DFT results

Calculations on HgGa2O4 in Pnma (temperature: 300) with DFT-HSE06 yield a lattice thermal conductivity along c at 300 K by the Boltzmann equation in HSE06 of 3.62 W/(m K). With HSE06+D3, we obtain for 1T-SnSe2 in P-3m1 (temperature: 300) a lattice thermal conductivity along c at 300 K by the Boltzmann equation in HSE06 of 2.11 W/(m K). In the lab, it shows a thermal conductivity of 0.9 W/(m K) (single crystal, along c, 300 K, laser flash). Calculations on Li2CuTaSe4 in P-42m, No. 111 (temperature: 300) with DFT-HSE06 yield a lattice thermal conductivity along c at 300 K by the Boltzmann equation in HSE06 of 6.68 W/(m K). Calculations on OsSn in P213, No. 198 (temperature: 300) with DFT-HSE06 yield a lattice thermal conductivity along c at 300 K by the Boltzmann equation in HSE06 of 5.70 W/(m K). With DFT-HSE06, we obtain for AgAuO2 in P21/c, No. 14 (temperature: 300) a lattice thermal conductivity along c at 300 K by the Boltzmann equation in HSE06 of 12.03 W/(m K). Calculations on LaCeCuO4 in P3m1 (temperature: 300, grain: 50) with DFT-HSE06 yield a lattice thermal conductivity along c at 300 K by the Boltzmann equation in HSE06 of 5.10 W/(m K) and a share of the lattice thermal conductivity in HSE06 at 300 K that is left in grains of 50 nm of 54 %.